We ran r²SCAN on KBiO2 [C2/c] and found that its highest lattice vibrational frequency is 594 cm-1, its highest zone-center longitudinal optical phonon frequency is 591 cm-1, its mean phonon frequency is 234 cm-1, its Debye temp. (from avg. phonon frequency) is 448 K, its largest frequency gap in the phonon band structure is 33 cm-1 and its zero-point vibrational energy (ZPVE) is 43.5 meV per atom.
When β-K<sub>2</sub>Te<sub>2</sub> is calculated with r2SCAN+rVV10, the highest lattice vibrational frequency is 176 cm-1, the mean phonon frequency is 91 cm-1, the Debye temp. (from avg. phonon frequency) is 174 K, the largest frequency gap in the phonon band structure is 24 cm-1, the zero-point vibrational energy (ZPVE) is 16.9 meV per atom and the specific heat at constant volume at 298 K is 0.293 J g⁻¹ K⁻¹.
When K<sub>3</sub>GdV<sub>2</sub>O<sub>8</sub> [P2<sub>1</sub>/m, No. 11] is calculated with r²SCAN, the highest lattice vibrational frequency is 939 cm-1, the highest zone-center longitudinal optical phonon frequency is 939 cm-1, the mean phonon frequency is 327 cm-1, the Debye temp. (from avg. phonon frequency) is 627 K, the largest frequency gap in the phonon band structure is 331 cm-1 and the zero-point vibrational energy (ZPVE) is 60.8 meV per atom.
As measured, Y2CoGa8 (P4/mmm) has a Debye temperature of 349 K (tetragonal, single crystal, calorimetric, heat capacity). We ran r²SCAN on Y<sub>2</sub>CoGa<sub>8</sub> [P4/mmm, No. 123] and found that its highest lattice vibrational frequency is 255 cm-1, its mean phonon frequency is 147 cm-1, its Debye temp. (from avg. phonon frequency) is 281 K, its largest frequency gap in the phonon band structure is 0 cm-1, its zero-point vibrational energy (ZPVE) is 27.3 meV per atom and its specific heat at constant volume at 298 K is 0.329 J g⁻¹ K⁻¹.
When PrB2O4Cl [P-1] is calculated with r²SCAN, the highest lattice vibrational frequency is 1575 cm-1, the highest zone-center longitudinal optical phonon frequency is 1567 cm-1, the mean phonon frequency is 533 cm-1, the Debye temp. (from avg. phonon frequency) is 1022 K, the largest frequency gap in the phonon band structure is 103 cm-1 and the zero-point vibrational energy (ZPVE) is 99.0 meV per atom.
When InAl<sub>2</sub>P<sub>3</sub> [Cc, No. 9] is calculated with r²SCAN, the highest lattice vibrational frequency is 478 cm-1, the highest zone-center longitudinal optical phonon frequency is 478 cm-1, the mean phonon frequency is 274 cm-1, the Debye temp. (from avg. phonon frequency) is 525 K, the largest frequency gap in the phonon band structure is 26 cm-1 and the zero-point vibrational energy (ZPVE) is 50.9 meV per atom.
We ran r2SCAN+U on GeVO<sub>4</sub> [I-4, No. 82] and found that its highest lattice vibrational frequency is 954 cm-1, its highest zone-center longitudinal optical phonon frequency is 941 cm-1, its mean phonon frequency is 408 cm-1, its Debye temp. (from avg. phonon frequency) is 782 K, its largest frequency gap in the phonon band structure is 170 cm-1 and its zero-point vibrational energy (ZPVE) is 75.8 meV per atom.
We ran r²SCAN on atokite (Pd<sub>3</sub>Sn) and found that its highest lattice vibrational frequency is 209 cm-1, its mean phonon frequency is 125 cm-1, its Debye temp. (from avg. phonon frequency) is 240 K, its largest frequency gap in the phonon band structure is 0 cm-1, its zero-point vibrational energy (ZPVE) is 23.3 meV per atom and its specific heat at constant volume at 298 K is 0.220 J g⁻¹ K⁻¹.
When BaNi2Sn2O7 [I4/mmm] is calculated with r2SCAN+U, the highest lattice vibrational frequency is 774 cm-1, the highest zone-center longitudinal optical phonon frequency is 770 cm-1, the mean phonon frequency is 323 cm-1, the Debye temp. (from avg. phonon frequency) is 619 K, the largest frequency gap in the phonon band structure is 17 cm-1 and the zero-point vibrational energy (ZPVE) is 60.0 meV per atom.
We ran r2SCAN+rVV10 on Li<sub>2</sub>CaBr<sub>4</sub> [C2/m, No. 12] and found that its highest lattice vibrational frequency is 388 cm-1, its highest zone-center longitudinal optical phonon frequency is 388 cm-1, its mean phonon frequency is 159 cm-1, its Debye temp. (from avg. phonon frequency) is 305 K, its largest frequency gap in the phonon band structure is 35 cm-1 and its zero-point vibrational energy (ZPVE) is 29.5 meV per atom.
We ran r²SCAN on W<sub>5</sub>Si<sub>3</sub> [I4/mcm, No. 140] and found that its highest lattice vibrational frequency is 473 cm-1, its mean phonon frequency is 221 cm-1, its Debye temp. (from avg. phonon frequency) is 424 K, its largest frequency gap in the phonon band structure is 9 cm-1, its zero-point vibrational energy (ZPVE) is 41.1 meV per atom and its specific heat at constant volume at 298 K is 0.177 J g⁻¹ K⁻¹.
We ran r²SCAN on LaLuO<sub>3</sub> [R-3, No. 148] and found that its highest lattice vibrational frequency is 577 cm-1, its highest zone-center longitudinal optical phonon frequency is 575 cm-1, its mean phonon frequency is 274 cm-1, its Debye temp. (from avg. phonon frequency) is 525 K, its largest frequency gap in the phonon band structure is 19 cm-1 and its zero-point vibrational energy (ZPVE) is 50.9 meV per atom.
When LaSiF<sub>7</sub> [P2<sub>1</sub>/c, No. 14] is calculated with r²SCAN, the highest lattice vibrational frequency is 842 cm-1, the highest zone-center longitudinal optical phonon frequency is 842 cm-1, the mean phonon frequency is 338 cm-1, the Debye temp. (from avg. phonon frequency) is 649 K, the largest frequency gap in the phonon band structure is 121 cm-1 and the zero-point vibrational energy (ZPVE) is 62.9 meV per atom.
When C6H8N2 [P21/c] is calculated with r2SCAN+rVV10, the highest lattice vibrational frequency is 3127 cm-1, the mean phonon frequency is 1216 cm-1, the Debye temp. (from avg. phonon frequency) is 2332 K, the largest frequency gap in the phonon band structure is 1417 cm-1, the zero-point vibrational energy (ZPVE) is 226.1 meV per atom and the specific heat at constant volume at 298 K is 1.27 J g⁻¹ K⁻¹.
We ran r2SCAN+rVV10 on RbDy<sub>2</sub>Cl<sub>7</sub> [Pnma, No. 62] and found that its highest lattice vibrational frequency is 282 cm-1, its highest zone-center longitudinal optical phonon frequency is 282 cm-1, its mean phonon frequency is 151 cm-1, its Debye temp. (from avg. phonon frequency) is 289 K, its largest frequency gap in the phonon band structure is 0 cm-1 and its zero-point vibrational energy (ZPVE) is 28.0 meV per atom.